First-principles data

Task: estimate the r2SCAN+U result for BaNi₂F₆ in P3̄1m.
Answer: band gap pressure coefficient 1.2 meV/GPa, calculated band gap volume deformation potential -0.09 eV, calculated derivative of the smallest direct gap with respect to ln V -0.33 eV, volume scaling exponent of the magnetic moment -0.01 and bulk modulus B 71.6 GPa

Task: estimate the r²SCAN result for BiGa₃(BO₃)₄ in R32.
Answer: band gap pressure coefficient 29.5 meV/GPa, calculated band gap volume deformation potential -5.37 eV, calculated derivative of the smallest direct gap with respect to ln V -4.63 eV and bulk modulus B 182 GPa

Q: What does r²SCAN give for TlCr₃S₅ in C2/m?
A: The band gap pressure coefficient is -4.8 meV/GPa, the calculated band gap volume deformation potential is 0.27 eV, the calculated derivative of the smallest direct gap with respect to ln V is 1.38 eV, the volume scaling exponent of the magnetic moment is 0.28 and the bulk modulus B is 56.3 GPa.

In the lab, Zr3N4 (cubic (c-Zr3N4), I-43d) shows a bulk modulus of 219 GPa.
Q: What does r²SCAN give for trizirconium tetranitride in R3̄m?
A: The band gap pressure coefficient is -6.8 meV/GPa, the calculated band gap volume deformation potential is 1.41 eV, the calculated derivative of the smallest direct gap with respect to ln V is 2.55 eV and the bulk modulus B is 208 GPa.

Q: What does r2SCAN+rVV10 give for KLu(C₂O₄)₂·4H₂O in I4₁/a?
A: The band gap pressure coefficient is -15.2 meV/GPa, the calculated band gap volume deformation potential is 0.54 eV, the calculated derivative of the smallest direct gap with respect to ln V is 0.58 eV and the bulk modulus B is 35.5 GPa.

In experiments on SrH2 (P63/mmc), the bulk modulus is 42.4 GPa (extrapolated to zero pressure from above about 7 GPa, at room temperature, by x-ray diffraction under compression, on a powder).
Q: What does r²SCAN give for cotunnite-type SrH2 in Pnma?
A: The band gap pressure coefficient is -13.7 meV/GPa, the calculated band gap volume deformation potential is 0.54 eV, the calculated derivative of the smallest direct gap with respect to ln V is -0.44 eV and the bulk modulus B is 39.2 GPa.

Task: estimate the r²SCAN result for tricalcium tellurate in R3̄.
Answer: band gap pressure coefficient 58.0 meV/GPa, calculated band gap volume deformation potential -6.46 eV, calculated derivative of the smallest direct gap with respect to ln V -7.30 eV and bulk modulus B 111 GPa

Q: What does r2SCAN+U give for LuWO₄ in P2/c?
A: The band gap pressure coefficient is -2.0 meV/GPa, the calculated band gap volume deformation potential is 0.35 eV, the calculated derivative of the smallest direct gap with respect to ln V is 0.45 eV, the volume scaling exponent of the magnetic moment is 0.12 and the bulk modulus B is 174 GPa.

Task: estimate the r2SCAN+U+rVV10 result for NiTa₂F₁₂ in P1̄.
Answer: band gap pressure coefficient -17.3 meV/GPa, calculated band gap volume deformation potential 0.43 eV, calculated derivative of the smallest direct gap with respect to ln V 0.55 eV, volume scaling exponent of the magnetic moment -0.01 and bulk modulus B 25.1 GPa

Q: What does r²SCAN give for spinel zinc indate in Fd3̄m?
A: The band gap pressure coefficient is 29.5 meV/GPa, the calculated band gap volume deformation potential is -4.63 eV, the calculated derivative of the smallest direct gap with respect to ln V is -4.67 eV and the bulk modulus B is 157 GPa.

Task: estimate the r2SCAN+rVV10 result for InSb₃S₆ in Cmc2₁.
Answer: band gap pressure coefficient -16.2 meV/GPa, calculated band gap volume deformation potential 0.33 eV, calculated derivative of the smallest direct gap with respect to ln V 0.31 eV and bulk modulus B 20.1 GPa

Task: estimate the r2SCAN+rVV10 result for Sr₂GaSiP in P2₁/m.
Answer: band gap pressure coefficient -42.0 meV/GPa, calculated band gap volume deformation potential 1.70 eV, calculated derivative of the smallest direct gap with respect to ln V 2.24 eV and bulk modulus B 40.4 GPa

Q: What does r2SCAN+rVV10 give for NiNF in P3̄m1?
A: The band gap pressure coefficient is -8.1 meV/GPa, the calculated band gap volume deformation potential is 0.52 eV, the calculated derivative of the smallest direct gap with respect to ln V is 1.80 eV, the volume scaling exponent of the magnetic moment is 0.41 and the bulk modulus B is 64.9 GPa.

Task: estimate the r²SCAN result for K₂Na₄Be₂O₅ in P4₂/mnm.
Answer: band gap pressure coefficient 74.0 meV/GPa, calculated band gap volume deformation potential -4.46 eV, calculated derivative of the smallest direct gap with respect to ln V -4.50 eV and bulk modulus B 60.4 GPa

Q: What does r²SCAN give for AuOF in R3̄?
A: The band gap pressure coefficient is 64.9 meV/GPa, the calculated band gap volume deformation potential is -2.31 eV, the calculated derivative of the smallest direct gap with respect to ln V is -1.84 eV and the bulk modulus B is 35.6 GPa.

Task: estimate the r²SCAN result for RbSbO₂ in C2/c.
Answer: band gap pressure coefficient -72.4 meV/GPa, calculated band gap volume deformation potential 1.51 eV, calculated derivative of the smallest direct gap with respect to ln V 1.67 eV and bulk modulus B 20.9 GPa

Q: What does r2SCAN+rVV10 give for gold dichloride in P1̄?
A: The band gap pressure coefficient is -80.6 meV/GPa, the calculated band gap volume deformation potential is 1.44 eV, the calculated derivative of the smallest direct gap with respect to ln V is 0.40 eV and the bulk modulus B is 17.9 GPa.

Measurements on SrO (Fm-3m) find a bulk modulus of 91 GPa.
Task: estimate the r²SCAN result for strontium monoxide in P6₃/mmc.
Answer: band gap pressure coefficient 45.1 meV/GPa, calculated band gap volume deformation potential -3.39 eV, calculated derivative of the smallest direct gap with respect to ln V -3.39 eV and bulk modulus B 75.1 GPa

Q: What does r2SCAN+U give for Sr₄MnRuO₈ in Cmmm?
A: The band gap pressure coefficient is -53.8 meV/GPa, the calculated band gap volume deformation potential is 6.80 eV, the calculated derivative of the smallest direct gap with respect to ln V is 6.80 eV, the volume scaling exponent of the magnetic moment is 0.36 and the bulk modulus B is 126 GPa.

Q: What does r²SCAN give for Cs₂TiO(P₂O₇) in P2₁2₁2₁?
A: The band gap pressure coefficient is 24.3 meV/GPa, the calculated band gap volume deformation potential is -0.69 eV, the calculated derivative of the smallest direct gap with respect to ln V is -0.69 eV and the bulk modulus B is 28.3 GPa.

Task: estimate the r²SCAN result for Ba₃Y₂O₅Cl₂ in I4/mmm.
Answer: band gap pressure coefficient -15.3 meV/GPa, calculated band gap volume deformation potential 1.06 eV, calculated derivative of the smallest direct gap with respect to ln V 1.02 eV and bulk modulus B 69.4 GPa

Task: estimate the r²SCAN result for K2RhF6 in P-3m1.
Answer: band gap pressure coefficient -16.9 meV/GPa, calculated band gap volume deformation potential 0.56 eV, calculated derivative of the smallest direct gap with respect to ln V 0.30 eV, volume scaling exponent of the magnetic moment 0.05 and bulk modulus B 32.9 GPa

Task: estimate the r²SCAN result for zinc tantalate in P321.
Answer: band gap pressure coefficient 0.9 meV/GPa, calculated band gap volume deformation potential -0.19 eV, calculated derivative of the smallest direct gap with respect to ln V -0.09 eV and bulk modulus B 219 GPa

Task: estimate the r2SCAN+U result for Fe4Ti2O9 in Cc.
Answer: band gap pressure coefficient -11.0 meV/GPa, calculated band gap volume deformation potential 2.10 eV, calculated derivative of the smallest direct gap with respect to ln V 1.97 eV, volume scaling exponent of the magnetic moment 0.11 and bulk modulus B 191 GPa